According to HSE06 with spin–orbit coupling, the Si0.34375Ge0.53125Sn0.125–Ge heterointerface (substrate: Ge(110)) has a conduction band offset (second layer relative to the first layer) of 0.057 eV, a valence band offset (first layer relative to the second layer) of -0.095 eV, a calculated Eg(first layer) of 0.754 eV and a calculated Eg(second layer) of 0.716 eV.

According to r2SCAN0, PbFeO(BO3) [Pnma] has a lattice parameter a of 7.171 Å, a b of 5.961 Å and a c-axis lattice parameter of 8.183 Å. Experiment gives PbFeO(BO3) (Pnma) a = 7.009, b = 5.941, c = 8.334 Å (293 K, diffraction, on the paper's own axes).

At the r2SCAN level, thallium hexafluoroarsenate [R-3] shows a specific heat at constant volume at 298 K of 0.405 J/g·K.

According to r2SCAN+rVV10 with HSE06 band edges, F on Te's site in Mg2TeSe [P3m1] (remark: further charges may be stable) has a transition level ε(+/−) measured from the VBM of 2.37 eV and a transition level ε(+/−) measured down from the CBM of 0.30 eV.

At the r2SCAN level, a substitutionally disordered alloy of AlxTi1−xN (x = 0.938) [P6_3mc] shows a ΔE_mix of 52.9 meV/atom, a regular-solution interaction parameter of 1.804 eV per shared site, a net spin moment ms of 0.03 Bohr magnetons per atom, a density ρ of 3.33 g/cm^3 and a (V − V_Vegard)/V_Vegard of 0.7 %.

According to r2SCAN with HSE06 band edges, an oxygen-site vacancy in In(SeO3)(OH) [P-1] (on the 2i (0.14, 0.16, 0.71) site) (remark: further charges may be stable) has an E_ZPL (electron capture, initial charge +1) of 2.75 eV, a relaxation energy for electron capture in charge state +1 of 0.98 eV, a mean phonon energy ħω for electron capture at q = +1 of 72 meV, a configuration-coordinate crossing-point barrier for electron capture by the +1 charge state of 0.81 eV, an emission peak energy for radiative electron capture in charge state +1 of 1.78 eV and a PL FWHM (300 K, electron capture, initial charge +1) of 0.67 eV.

At the r2SCAN level, LaAl11 [I4_1/amd] shows a shear modulus G of 29 GPa and a Young modulus of 77 GPa.

According to r2SCAN, Ba9In3O2 [P-3m1] has a Ba 5d partial density of states at the Fermi level per eV per Ba atom of 0.73, an In 5s partial density of states at the Fermi level per eV per In atom of 0.020, an In 5p partial density of states at the Fermi level per eV per In atom of 1.93 and an O 2p partial density of states at the Fermi level per eV per O atom of 0.011.

At the HSE06 level, the (100) surface plane of RuCoNi [C2/m] (20.9-Å-thick slab) shows a calculated E_gap of 0.0 eV.

According to r2SCAN, NbCrF6 [P4/mmm] has a ΔHf of -3.0 eV per atom.

According to PBEsol, Tl3SeF [P21/m] has a ΔHf of -0.8 eV per atom.

According to r2SCAN, PaNpO6 [I4/mmm] has a calculated SOC-corrected minimum direct gap of 0.57 eV.

At the r2SCAN level, LaPd2Au10 [Fmmm] shows a Re(ε) at 633 nm of -5.1 and a dielectric loss factor ε″ at 633 nm wavelength of 18.

At the r2SCAN level, a calcium substitutional on molybdenum in barium molybdate [C2/c] (1 out of 4) shows an energy of substitution of 8.3 eV.

According to r2SCAN+rVV10, K2CaThS4 [P2/m] has a magnitude of CQ(Th) of 1437 MHz and a frequency of the uppermost Th NQR line of 394 MHz.

At the r2SCAN level, Na2HPO4 [P21/c] shows a one-dimensional r.m.s. amplitude of vibration of sodium atoms at 298 K of 0.131 Å, a one-dimensional r.m.s. amplitude of vibration of hydrogen atoms at 298 K of 0.152 Å, a one-dimensional r.m.s. amplitude of vibration of phosphorus atoms at 298 K of 0.089 Å and a one-dimensional r.m.s. amplitude of vibration of oxygen atoms at 298 K of 0.119 Å.

According to HSE06 with spin–orbit coupling, CB electrons in HfSnSi2O7 [C2] has a maximum power factor per unit relaxation time (PF/τ) at 300 K of 5.7 ×10¹⁰ W/(m K² s), a maximum power factor per unit relaxation time (PF/τ) at 600 K of 15 ×10¹⁰ W/(m K² s) and a maximum power factor per unit relaxation time (PF/τ) at 900 K of 25 ×10¹⁰ W/(m K² s).

At the r2SCAN level, KCN4HO5 [Cc] shows a C11 of 44.0 GPa, a C12 of 11.0 GPa, a C13 of 10.5 GPa, a C22 of 34.4 GPa, a C23 of 20.6 GPa and a C33 of 20.0 GPa.

At the r2SCAN, against HSE06's band edges level, Ge on As's site in CdZnSi2As4 [I-4] shows an EC − ED of 1.65 eV, an EA − EV of 0.53 eV and a deepest defect transition level, from the nearer of the VBM and CBM of 0.53 eV.

At the r2SCAN+rVV10 level, RhIrTa2Te4 [P-1] shows a cell volume per atom of 24 Å^3/atom.

At the r2SCAN level, La2YPdPt2Sn3 [Amm2] shows a λ_dip (reflectance) of 410 nm and a reflectivity at the dip of 45 %.

At the r2SCAN level, Sc3NiPt2In3 [P-62m] shows a Re(ε) at 633 nm of 2.7 and a dielectric loss factor ε″ at 633 nm wavelength of 26.

According to r2SCAN, LaCdGa [P6_3/mmc] has a net spin moment of 0.0 Bohr magnetons per atom.

According to r2SCAN+SOC, Rb2BaSnI6 [R3] has a cell volume per atom of 51 Å^3/atom.